Computed values

| crystal | symmetry | case | lab value | theory | remark | result |
|---|---|---|---|---|---|---|
| film of hexagonal TaB₂(10-12) on PbFCl-type BaHBr(001) | - | - | - | r2SCAN+rVV10 with HSE06 band edges | this method failed a lab check: a barrier's change between two metals on one substrate | n-type Schottky barrier 1.59 eV; p-type Schottky barrier 2.49 eV |
| YBi₃V₄O₁₆ | C222, No. 21 | n-type carriers | - | r2SCAN+SOC | - | S (300 K, doping 1e+18 cm⁻³) -685 μV K⁻¹; S (300 K, doping 1e+19 cm⁻³) -486 μV K⁻¹; S (300 K, doping 1e+20 cm⁻³) -288 μV K⁻¹; S (300 K, doping 1e+21 cm⁻³) -92 μV K⁻¹ |
| Pt₆GaGe | I-42m, No. 121 | +1.6% biaxial strain in the (001) plane | - | DFT-PBEsol | - | cell volume per atom 15 Å^3/atom |
| ordered Sn₁.₅Si₀.₅Pb | P3m1, No. 156 | - | - | PET-OMAD-S (machine-learned potential) | - | G_VRH 14.06 GPa; Hill-averaged Young's modulus 37.60 GPa; C11 58.93 GPa; C12 27.73 GPa; C13 26.88 GPa; C33 65.95 GPa |
| ScInAl₂N₄ | P3m1, No. 156 | -1% uniaxial strain along [0001] | - | PBE0 | - | calculated direct band gap 3.643 eV |
| graftonite Fe₃(PO₄)₂ | P2₁/c, No. 14 | - | Fe3(PO4)2 (sarcopside, P21/c): refractive index = 1.728 (at 589 nm, middle principal value, natural mineral) | r2SCAN+U and HSE06 | - | high-frequency relative permittivity 3.05; vibrational part of the static dielectric constant 7.48; n 1.75; birefringence magnitude 0.015; reflectance in the transparent region below the gap 0.074; electronic contribution to the polarizability 14.7 Å³ per formula unit |
| NiPd₃InSn | P3m1, No. 156 | - | - | DFT-r2SCAN | - | formation enthalpy -0.4 eV/atom |
| wurtzite HgSe | - | - | HgSe (F-43m): volume = 27.98 Å³/atom (diffraction) | DFT-r2SCAN | - | cell volume per atom 30 Å^3/atom |
| Bi₂NiPdO₆ | P2₁/c, No. 14 | - | - | r2SCAN+U | - | effective mass of holes at 12° to the c-axis 1.5 m₀; hole mass 12° off the bc-plane normal 4.5 m₀; hole eff. mass (b direction) 6.3 m₀ |
| Ag₂HgI₄ | P-42m, No. 111 | Va_Hg, in equilibrium with the phases into which the crystal would decompose | - | r2SCAN+rVV10 with HSE06 band edges | further charges may be stable | formation energy in the 0 charge state with the Fermi level at the valence band maximum 1.99 eV; formation energy in the -1 charge state with the Fermi level at the valence band maximum 2.27 eV; formation energy in the -2 charge state with the Fermi level at the valence band maximum 3.58 eV |
| W₂GaC | R3m, No. 160 | on the lattice of Nb2GaC | - | DFT-r2SCAN | - | bulk elastic modulus 130 GPa |
| Ga₁₁Se₁₆ | P-4m2, No. 115 | (0 0 1) face | - | DFT-r2SCAN | - | workfunction 4.8 eV |
| Cd3ZnSe4 | P-43m | - | - | G₀W₀@r2SCAN, before the exciton | - | calculated fundamental gap from G0W0 without electron–hole interaction 1.88 eV |
| Sc₂CoPd | P4/mmm, No. 123 | - | - | r2SCAN+SOC | - | net spin magnetization 0.12 T |
| Ba6PtAu2Zn | R3 | - | - | DFT-r2SCAN | - | cell volume per atom 44 Å^3/atom |
| ordered Ta₀.₂₅Nb₀.₇₅ | Cmcm, No. 63 | - | - | DFT-r2SCAN | - | cell volume per atom 18 Å^3/atom |
| Ba3Si4 | P42/mnm | - | - | DFT-r2SCAN | - | bulk elastic modulus 36 GPa |
| Cl | Pbca | - | - | HSE06+BSE | - | binding energy of the first direct exciton 1.587 eV |
| Fm-3m Ag(100) on Fm-3m NaBr(100) | - | - | - | r2SCAN+rVV10 | - | smallest cross-interface atomic separation 3.29 angstrom; interface dipole Δ 0.866 eV |
| PbHgBr₄ | C2/m, No. 12 | - | - | r2SCAN+rVV10 shifted to the HSE06 gap | - | calculated absorption edge offset above Eg 0.62 eV; threshold energy for direct absorption of 10 per micrometer 3.60 eV; direct absorption coefficient at 589 nm 0.00 per μm; ideal solar cell efficiency for a 0.5 μm thick absorber with direct absorption only 2.4 % |
| BaCa₂BiAs | P4mm, No. 99 | - | - | r2SCAN+SOC | - | Seebeck coefficient S of the undoped material at 900 K -597 μV K⁻¹ |
| monoclinic HfO₂ | P2₁/c, No. 14 | Mg_Hf-Sr_Hf | - | DFT-r2SCAN | the host may rearrange around Mg_Hf–Sr_Hf(0); the host may rearrange around Mg_Hf–Sr_Hf(-2) | charge-state transition level (0/2-) referenced to the VBM 0.37 eV |
| La3Pt3Bi4 | I-43d | +2% biaxial strain in the (001) plane | - | LAK | - | calculated energy band gap 0.0 eV |
| ordered Cd₀.₆Hg₀.₄Se | R3m, No. 160 | - | - | vdW-DF3-opt2 | - | lowest zone-centre optic mode frequency (negative when imaginary) 16.64 cm-1 |
| Sr₂O(CN₂) | R-3m, No. 166 | Mn_Sr | - | r2SCAN with HSE06 band edges | - | charge-state transition level (+/0) referenced to the VBM 1.63 eV; charge-state transition level (+/0) under the CBM 3.29 eV; charge-state transition level (0/-) referenced to the VBM 4.23 eV; charge-state transition level (0/-) under the CBM 0.68 eV; charge-state transition level (-/2-) referenced to the VBM 4.63 eV; charge-state transition level (-/2-) under the CBM 0.28 eV |
| Fm-3m Al(100) on I-42d MgSiAs2(101) | - | - | - | r2SCAN+rVV10 with HSE06 band edges | this method failed a lab check: a barrier's change between two metals on one substrate | n-type Schottky barrier 0.836 eV; p-type Schottky barrier 0.920 eV |
| geikielite (MgTiO₃) | R-3, No. 148 | Tiᵢ | - | r2SCAN with HSE06 band edges | further charges may be stable | N_unpaired (q = +4) 0.00; N_unpaired (q = +3) 1; N_unpaired (q = +2) 0.00; N_unpaired (q = +1) 1; N_unpaired (q = 0) 2 |
| ZrAu₆Ga | C2/m, No. 12 | - | - | DFT-r2SCAN | - | ⟨q_Bader⟩(Zr) 1.88 e; ⟨q_Bader⟩(Au) -0.42 e; ⟨q_Bader⟩(Ga) 0.66 e |
| MgCd₂HgSe₄ | Pmm2, No. 25 | - | - | DFT-HSE06 | - | calculated energy band gap 1.4 eV |
| Gd3In5 | Cmcm | - | - | DFT-r2SCAN | - | largest sphere-integrated spin magnetic moment 7.28 μB; energy of the most stable non-altermagnetic spin configuration with respect to the most stable altermagnetic one -13 meV per magnetic atom |
| Ag2NiF4 | Pbam | - | - | r2SCAN+U | - | electron mass parallel to the a-axis 0.45 m₀; electron effective mass along [001] 0.58 m₀; electron effective mass along the b axis 0.60 m₀ |
| Li₃Zn(CO₃)(PO₄) | P2₁, No. 4 | - | - | DFT-r2SCAN | - | me* 0.64 m₀ |